{"compound": "chalcopyrite MgSiN₂", "space_group": "I4̄2d", "system": "at a temperature of 300 K", "method": "DFT-r2SCAN", "κ_L along a [W/mK]": 66, "phonon thermal conductivity along b [W/mK]": 66, "κ_L,c [W/mK]": 58, "experiment": "MgSiN2 (Pna21): thermal conductivity = 23 W/(m K) (polycrystal, 300 K)"}
{"compound": "GaGeSb", "space_group": "P3̄m1", "system": "at a temperature of 300 K", "method": "r²SCAN+rVV10", "remark": "metallic, and in good metals electrons carry most of the heat; the lattice part leaves out scattering by electrons, so may be too high", "lattice component of thermal conductivity (κ_l) [W/mK]": 24, "lattice thermal conductivity κ_l in the absence of isotopic disorder [W/mK]": 25, "κ_lat (grain size 100 nm) [W/mK]": 9.4, "phononic thermal diffusivity [mm²/s]": 17, "constant-volume heat capacity [MJ/(m³ K)]": 1.47, "heat-capacity-weighted anharmonic phonon linewidth as a percentage of frequency": 0.60}
{"compound": "h-BN", "space_group": "P6₃/mmc", "method": "DFT-r2SCAN", "r2SCAN-calculated gap in the absence of spin-orbit effects [eV]": 4.76, "experiment": "band gap = 6.0 eV (hexagonal, direct)"}
{"compound": "Zn₃Mg₃S₄Se₂", "space_group": "P3m1", "method": "r²SCAN0", "theoretical bandgap [eV]": 4.20}
{"compound": "Be2C", "space_group": "Fm-3m", "method": "DFT-r2SCAN", "mean atomic volume [A^3/atom]": 6.8, "experiment": "volume = 6.77 Å³/atom (diffraction)"}
{"compound": "Th₂CuAcN₄", "space_group": "Cmcm", "method": "r²SCAN shifted to the HSE06 gap", "theoretical absorption onset relative to the band gap [eV]": 0.36, "photon energy hν at the 10 per micron onset of direct absorption [eV]": 3.23, "optical absorption coefficient for vertical transitions at a wavelength of 589 nm [per μm]": 0.73, "ideal PCE at 0.5 μm absorber thickness (direct transitions only) [%]": 18.1}
{"compound": "ZnY₆Se₂S₃", "space_group": "C2/m", "method": "DFT-r2SCAN", "shear modulus G [GPa]": 50.3, "Young's modulus E [GPa]": 125, "Poisson ratio": 0.24, "ρ [g/cm3]": 5.18, "bulk modulus (K) [GPa]": 80.3, "universal anisotropy": 0.90}
{"compound": "NbTiSi", "space_group": "Pnma", "method": "DFT-r2SCAN", "shear modulus G [GPa]": 81.7, "Young's modulus E [GPa]": 210, "Poisson ratio": 0.28, "ρ [g/cm3]": 5.74, "bulk modulus (K) [GPa]": 161, "universal anisotropy": 0.56}
{"compound": "BaPd3Sn2", "space_group": "P6mm", "system": "(11-21) surface, ending in Ba over Pd2Sn2", "method": "DFT-r2SCAN", "work function φ [eV]": 2.77}
{"compound": "Bi₄KF₁₃", "space_group": "I4̄", "method": "r²SCAN shifted to the HSE06 gap with spin–orbit coupling", "RI (long-wavelength limit)": 1.78, "ε_∞": 3.18, "refractive index at a wavelength of 589 nm": 1.81, "static electronic birefringence": 0.004, "birefringence value (Δn) at λ = 589 nm": 0.005, "Abbe number (ν_d)": 37}
{"compound": "NaTaO2", "space_group": "P63/mmc", "method": "MACE-MPA-0 (machine-learned potential)", "mean atomic volume [A^3/atom]": 11.0}
{"compound": "NiSr₃Ge₂O₈", "space_group": "P3̄m1", "method": "r²SCAN+U", "enthalpy of formation [eV per atom]": -2.48}